{"formula": "Ca2 O6 Ti1 V1", "sg": "P2_1/c, No. 14", "xc": "r2SCAN+U", "total magnetic moment per atom [μ_B/atom]": 0.1}
{"formula": "Mo2 Nb1 Si6", "sg": "C222, No. 21", "xc": "r²SCAN", "intraband plasma frequency [eV]": 2.66, "root-mean-square Fermi velocity [×10⁵ m/s]": 3.89, "figure of merit ρ0λ [×10⁻¹⁶ Ω m²]": 28.4, "ωp,min [eV]": 2.03, "plasma frequency along the direction where it is highest [eV]": 3.59, "ρ × λ (best axis) [×10⁻¹⁶ Ω m²]": 15.2}
{"formula": "Au1 Cu2 Zr1", "sg": "Pmm2, No. 25", "case": "using the ZrAuAg2 cell parameters", "xc": "r²SCAN", "resistivity ρ at 300 K [μΩ·cm]": 43}
{"formula": "Au2 Sc7 Te2", "sg": "Imm2, No. 44", "xc": "r²SCAN", "D(EF) with spin-orbit interaction [per eV per atom]": 0.80}
{"formula": "Ag2 Cu1 P1 Te4", "sg": "I-4, No. 82", "xc": "r2SCAN + spin-orbit coupling", "remark": "The undoped crystal's own electrons and holes change the coefficient by 10 μV/K or more up to 10¹⁹ per cm³ at 300 K, up to 10²⁰ at 600 K and up to 10²⁰ at 900 K, and the second set's often at heavier doping and lower temperature too. Those values hang on the overlap, and on giving electrons and holes the same relaxation time. r2SCAN can close a real gap. HSE06 gives these bands a gap of 0.37 eV", "σ/τ at zero doping and T = 300 K [×10¹⁸ per Ω m s]": 2.1, "σ/τ at zero doping and T = 600 K [×10¹⁸ per Ω m s]": 4.4, "σ/τ at zero doping and T = 900 K [×10¹⁸ per Ω m s]": 7.6}
{"formula": "2D heterostructure PtSSe/MoSeS", "xc": "r2SCAN+rVV10", "interlayer adhesion energy [meV/Å^2]": 16.1, "interlayer distance [Å]": 3.42, "interface dipole energy [eV]": -0.0601}
{"formula": "Hg1 P2", "sg": "R3m, No. 160", "case": "electrons", "xc": "r2SCAN + spin-orbit coupling", "remark": "The undoped crystal's own electrons and holes change the coefficient by 10 μV/K or more up to 10¹⁸ per cm³ at 600 K and up to 10¹⁹ at 900 K, and the second set's often at heavier doping and lower temperature too. Those values hang on the gap, and on giving electrons and holes the same relaxation time. r2SCAN usually makes a gap too narrow. HSE06 gives these bands a gap of 0.66 eV", "Seebeck coefficient at 600 K and a carrier concentration of 1e+18 cm⁻³ [μV/K]": -526, "Seebeck coefficient at 600 K and a carrier concentration of 1e+19 cm⁻³ [μV/K]": -402, "Seebeck coefficient at 600 K and a carrier concentration of 1e+20 cm⁻³ [μV/K]": -220, "Seebeck coefficient at 600 K and a carrier concentration of 1e+21 cm⁻³ [μV/K]": -78}
{"formula": "amorphous Si0.2C0.56N0.1H0.14 (density 1.980 g/cm³)", "xc": "r2SCAN+rVV10", "remark": "a learned potential made the glass", "Young's modulus E [GPa]": 125.754, "average coordination number": 3.301, "avg. bond length [Å]": 1.670, "ΔE_form [eV/atom]": 0.191, "p [GPa]": -2.457}
{"formula": "Ba4FeTaO8", "sg": "Cmmm", "case": "(041) surface, ending in BaO over half a plane of Fe and 2 O", "xc": "r2SCAN+U", "E_CBM − ESS (lowest unoccupied surface state) [eV]": 1.07, "azimuthally averaged tensile surface stress [N/m]": 0.3}
{"formula": "RhP2 (rhodium diphosphide)", "sg": "Pnnm, No. 58", "xc": "r²SCAN", "volume-normalized absorption cross section of a small nanosphere in water (400–700 nm) [μm²/μm³]": 6.8, "volume-normalized absorption cross section of a small nanosphere in water (700–1350 nm) [μm²/μm³]": 3.3}
{"formula": "NaCrVF6", "sg": "P-31c", "xc": "r2SCAN+U", "depth of the opposite-spin VBM below the overall VBM [eV]": 4.98, "energy separation between the spin-up and spin-down conduction band minima [eV]": 0.88}
{"formula": "Ni1 Pd1", "sg": "R-3m, No. 166", "case": "double counting: fixed, kelvin: 600", "xc": "PBEsol+DMFT at 600 K with a fixed double counting", "smaller of the magnetic-ion shares of the valence and conduction band edge states in DMFT, taken as 0 when no gap exists or a wide band sets it [%]": 0.00}
{"formula": "Ta2C (ditantalum carbide)", "sg": "Pnma, No. 62", "xc": "r²SCAN", "E_form [eV/atom]": -0.7, "experiment": "Ta2C (P-3m1): formation enthalpy = -51 kcal/mol (298 K)"}
{"formula": "AlN (aluminium nitride)", "case": "Zn–C defect pair (Zn_Al–C_N)", "xc": "r²SCAN", "metastable double donor level (2+/1+) above Ev [eV]": 0.23, "metastable donor level (1+/0) above Ev [eV]": 0.22}
{"formula": "Al1 Ga1 Mg1 S1 Se2 Te1", "sg": "P1, No. 1", "xc": "HSE06", "calculated minimum direct band gap [eV]": 2.861}
{"formula": "Ag4 As1 Se5", "sg": "I4, No. 79", "xc": "r²SCAN", "centre of gravity of the occupied Se 4p states with respect to the Fermi energy [eV]": -3.07}
{"formula": "huanzalaite (magnesium wolframate)", "xc": "vdW-DF2", "B0 [GPa]": 130, "experiment": "bulk modulus = 160 GPa (wolframite, powder, high-pressure x-ray diffraction)"}
{"formula": "ordered AgIn0.5Al0.5O2", "sg": "P-3m1, No. 164", "case": "holes", "xc": "r2SCAN + spin-orbit coupling", "remark": "The undoped crystal's own electrons and holes change the coefficient by 10 μV/K or more up to 10¹⁸ per cm³ at 900 K, and the second set's often at heavier doping and lower temperature too. Those values hang on the gap, and on giving electrons and holes the same relaxation time. r2SCAN usually makes a gap too narrow. HSE06 gives these bands a gap of 2.03 eV", "Seebeck coefficient at 900 K and a carrier concentration of 1e+18 cm⁻³ [μV/K]": 581, "Seebeck coefficient at 900 K and a carrier concentration of 1e+19 cm⁻³ [μV/K]": 655, "Seebeck coefficient at 900 K and a carrier concentration of 1e+20 cm⁻³ [μV/K]": 460, "Seebeck coefficient at 900 K and a carrier concentration of 1e+21 cm⁻³ [μV/K]": 260}
{"formula": "β-diboron trioxide", "case": "Si on the B site", "xc": "r2SCAN with HSE06 band edges", "remark": "further charges may be stable", "transition level (1+/1-) above Ev [eV]": 6.27, "transition level (1+/1-) below Ec [eV]": 4.37}
{"formula": "Y3SbO7", "sg": "P-1", "xc": "r²SCAN", "hole effective mass at 2° from the normal to the ac plane [m0]": 1.9, "hole effective mass mh* at 3° from [100] [m0]": 5.6, "hole effective mass mh* at 2° from [001] [m0]": 18}
{"formula": "SiS2", "sg": "Pna21", "xc": "HSE06", "calculated VBM–CBM gap [eV]": 4.1}
{"formula": "Cu4 Ni1 Se4", "sg": "I-42m, No. 121", "xc": "r2SCAN + spin-orbit coupling", "orbital magnetic moment of nickel with spins along the a axis [Bohr magnetons]": 0.099}
{"formula": "EuIF", "sg": "P4/nmm", "xc": "r2SCAN+rVV10 shifted to the HSE06 gap", "optical absorption edge at 1 μm⁻¹ (direct transitions only) [eV]": 3.46, "calculated onset–gap separation (E_onset − E_gap) [eV]": 0.10, "optical absorption edge at 10 μm⁻¹ (direct transitions only) [eV]": 3.88, "α at 589 nm (direct transitions only) [per μm]": 0.00, "theoretical maximum power conversion efficiency of a 0.5 μm thick solar cell from direct absorption [%]": 1.4}
{"formula": "Co1 Ga5 Rh6", "sg": "Immm, No. 71", "xc": "r²SCAN", "total magnetic moment per atom [μ_B/atom]": 0.2}